DFT results

formula & symmetry & case & experiment & functional & remark & result \\
\hline
Hg$_{8}$Cd$_{15}$PtSe$_{16}$S$_{8}$ & P1 & - & - & r2SCAN+rVV10 & - & density 6.38 g/cc; formation energy ΔE$_{cp}$ relative to the most competing phases 76 meV atom⁻¹; cohesive energy of the solid 2.58 eV atom⁻¹; total DOS at the Fermi energy 0.00 per eV per atom \\
Ba$_{2}$BiCl & R-3m & - & - & r2SCAN+rVV10 & - & energy above hull (E$_{hull}$) 96 meV atom⁻¹; cohesive energy of the solid 3.91 eV atom⁻¹; density 5.45 g/cc; formation energy with SOC -1.829 eV atom⁻¹ \\
AgCu$_{2}$TaSe$_{4}$ & P-42m & T/K = 300 & - & r2SCAN+rVV10 & - & 3rd-order/2nd-order force ratio in percent for thermal displacements with classical statistics 20; percentage contribution of four-phonon processes to the scattering of heat-carrying phonons 20; wave-like tunneling share of κ$_{L}$ in percent 1 \\
C$_{14}$H$_{8}$Cu$_{2}$N$_{14}$ & P2$_{1}$/c & - & - & r2SCAN+rVV10 shifted to the HSE06 gap & - & refractive index for 589 nm light polarised parallel to the b-axis 1.67; index of refraction at 589 nm approximately perpendicular to the bc-plane 1.73; n (λ = 589 nm, E at 5° to c) 1.86 \\
AsPS$_{3}$ & Ima2 & - & - & r2SCAN+rVV10 and r2SCAN & - & average longitudinal optical (LO) phonon energy 22 meV \\
cubic Pd$_{3}$Sn(100)/tetragonal tin(IV) fluoride (001) interface & - & - & - & r2SCAN+rVV10 & - & shortest interfacial contact distance 2.36 Å; interface dipole Δ -2.80 eV \\
Ni$_{3}$SiB & C2/m & - & - & r2SCAN meta-GGA & - & average interband ε₂ between 800 and 2500 nm 33 \\
Sr$_{4}$AsSe$_{2}$ & Cmcm & - & - & r2SCAN+rVV10 & - & number of interstitial electrons per formula unit 0.30 \\
Ti$_{2}$In$_{5}$ & P4/mbm & titanium-site hafnium, 1-in-8 replacement & - & HSE06 hybrid DFT & - & substitutional energy -0.1 eV \\
Sc$_{4}$V$_{2}$O$_{9}$ & P-3c1 & - & - & r2SCAN+U & - & magnetic moment 0.0 Bohr magnetons per atom \\
trigonal CaMg$_{2}$As$_{2}$(0001)/cubic silicon(111) heterointerface & - & - & - & r2SCAN+rVV10 with HSE06 band edges & - & valence band discontinuity ΔE$_{v}$ (positive if higher in CaMg$_{2}$As$_{2}$) -0.203 eV; conduction band discontinuity ΔE$_{c}$ (positive if higher in CaMg$_{2}$As$_{2}$) 0.523 eV \\
Y$_{7}$Mg$_{2}$Co$_{2}$ & Imm2 & - & - & r2SCAN meta-GGA & - & heat of formation 0.0 eV atom⁻¹ \\
Hf$_{2}$NbC$_{2}$ & C2/c & - & - & r2SCAN meta-GGA & - & ω$_{p}$ 3.61 eV; root-mean-square Fermi velocity 4.49 ×10⁵ m/s; ρλ 17.8 ×10⁻¹⁶ Ω m²; ħω_p,min 3.09 eV; max. plasma freq. 4.21 eV; ρ$_{0λ}$ along the best axis 13.7 ×10⁻¹⁶ Ω m² \\
junction between In$_{0.25}$Ga$_{0.75}$As$_{0.8125}$P$_{0.1875}$ and gallium arsenide, coherently strained to (110)-oriented GaAs & - & - & - & HSE06 with spin–orbit coupling & - & conduction band discontinuity ΔE$_{c}$ (positive if higher in GaAs) 0.092 eV; valence band discontinuity ΔE$_{v}$ (positive if higher in In$_{0.25}$Ga$_{0.75}$As$_{0.8125}$P$_{0.1875}$) 0.026 eV; theoretical band gap E$_{g}$ of In$_{0.25}$Ga$_{0.75}$As$_{0.8125}$P$_{0.1875}$ 1.187 eV; theoretical band gap E$_{g}$ of GaAs 1.304 eV \\
NaP & P2$_{1}$2$_{1}$2$_{1}$ & - & - & HSE06 hybrid DFT & - & theoretical smallest direct gap 1.59 eV; bandgap calculated with spin–orbit coupling (SOC) 1.54 eV \\
KZnGaSi$_{3}$As$_{2}$Se & P3m1 & - & - & HSE06 hybrid DFT & - & theoretical smallest direct gap 0.22 eV \\
Li$_{7}$Pb$_{2}$ & P-3m1 & - & - & r2SCAN meta-GGA & - & mean Bader charge on lithium atoms 0.85 e; mean Bader charge on lead atoms -2.96 e \\
wolframite InTaO$_{4}$ & - & oxygen-site nitrogen, Wyckoff position 4g (0.29, 0.4, 0.06), chemical potential limit giving the lowest defect formation energy & - & r2SCAN with HSE06 band edges & - & formation energy at the VBM for charge state +2 -0.63 eV; formation energy at the VBM for charge state 0 2.62 eV; formation energy at the VBM for charge state -1 4.87 eV \\
amorphous ZrO$_{2}$-doped SiO$_{2}$ (5 mol% ZrO$_{2}$) & - & - & - & r2SCAN+rVV10 & a learned potential made the glass; this method failed its lab check; its conductivities tend to be low & Allen–Feldman thermal conductivity κ$_{AF}$ at T = 100 K 0.443 W/(m K); Allen–Feldman thermal conductivity κ$_{AF}$ at T = 150 K 0.614 W/(m K); Allen–Feldman thermal conductivity κ$_{AF}$ at T = 200 K 0.732 W/(m K); Allen–Feldman thermal conductivity κ$_{AF}$ at T = 250 K 0.818 W/(m K); Allen–Feldman thermal conductivity κ$_{AF}$ at T = 400 K 0.974 W/(m K); Allen–Feldman thermal conductivity κ$_{AF}$ at T = 500 K 1.03 W/(m K) \\
C$_{7}$H$_{8}$O$_{4}$ & P2$_{1}$/c & - & - & r2SCAN+rVV10 & - & electron effective mass along the b axis 48 m_0 \\
Ta$_{7}$Mo(11-20) slab & R-3m & 6.9 Å thin film & - & DFT (PBEsol) & - & surface energy per unit area 2.7 J/m² \\
La$_{5}$Sc$_{4}$Ga$_{4}$ & I4/m & - & - & r2SCAN meta-GGA & - & μ_0M_s 0.19 T; spin polarisation at the Fermi level 46 % \\
ZnAs & Pbca & - & band gap = 0.9 eV (diffuse reflectance) & HSEsol & - & theoretical band-gap energy 0.9 eV \\
Pd2Ni & Immm & - & - & PBEsol+DMFT & - & largest screened d-shell local moment in the paramagnetic phase 0.753 μB; maximum short-time (τ = 0) d-shell moment 1.058 μB \\